Q: What does HISS give for RhPdAs (P4/nmm) (remark: without LO-TO splitting)?
A: The highest optical phonon frequency at Γ is 302 cm⁻¹.

Task: estimate the r2SCAN+rVV10 result for InS (R3m) (remark: without LO-TO splitting).
Answer: highest optical phonon frequency at Γ 296 cm⁻¹
Measurements on InS (Pnnm) find a highest zone-centre phonon of 317.6 cm⁻¹ (single crystal, 300 K, Raman scattering).

Q: What does DFT (PBEsol) give for NaLiAu2Pb2Te4 (P2) (remark: without LO-TO splitting)?
A: The highest optical phonon frequency at Γ is 270 cm⁻¹.

Q: What does DFT (PBEsol) give for Zr3Pb (Cmcm) (remark: without LO-TO splitting)?
A: The highest optical phonon frequency at Γ is 197 cm⁻¹.